{"compound": "Bi3Se4", "space_group": "C2/m", "method": "r2SCAN+rVV10", "volume [Å³/atom]": 30.8, "experiment": "Bi3Se4 (R-3m): volume = 29.67 Å³/atom (diffraction)"}
{"compound": "UBi2O6", "space_group": "P-3m1", "system": "+1.5% biaxial strain parallel to (0001)", "method": "PET-MAD-S 1.6+D3(BJ) (machine-learned potential)", "volume [Å³/atom]": 14.0}
{"compound": "LaxBi1−xVO4 (x = 0.5)", "space_group": "I41/amd", "system": "substitutionally disordered alloy", "method": "r²SCAN", "volume [Å³/atom]": 14.8}
{"compound": "CeHoEr2N4", "space_group": "P2/m", "method": "r²SCAN", "volume [Å³/atom]": 14.6}
{"compound": "Cs2CaZnBi2", "space_group": "Ibam", "method": "r2SCAN+rVV10", "volume [Å³/atom]": 39.2}
{"compound": "CsCdAuS2", "space_group": "Cmme", "method": "revTPSS", "volume [Å³/atom]": 28.1, "experiment": "volume = 27.93 Å³/atom (diffraction)"}
{"compound": "CeRu2BP", "space_group": "Cmcm", "method": "HSE", "volume [Å³/atom]": 15.0}
{"compound": "CsCuAs", "space_group": "C2/m", "system": "-1% biaxial strain in the (100) plane", "method": "PET-OMAD-S (machine-learned potential)", "volume [Å³/atom]": 29.4}
{"compound": "bct Sn", "space_group": "I4/mmm", "method": "r²SCAN", "volume [Å³/atom]": 27.2, "experiment": "volume = 29.51 Å³/atom (diffraction)"}
{"compound": "Ba6Ag2Ga", "space_group": "Fmmm", "method": "r2SCAN+rVV10", "volume [Å³/atom]": 42.8}
{"compound": "FeSn", "space_group": "Pmma", "method": "r²SCAN", "volume [Å³/atom]": 18.5, "experiment": "FeSn (P6/mmm): volume = 18.15 Å³/atom (diffraction)"}
{"compound": "ordered LuMo0.5W0.5N3", "space_group": "R3", "method": "SevenNet-0 (machine-learned potential)", "volume [Å³/atom]": 12.5}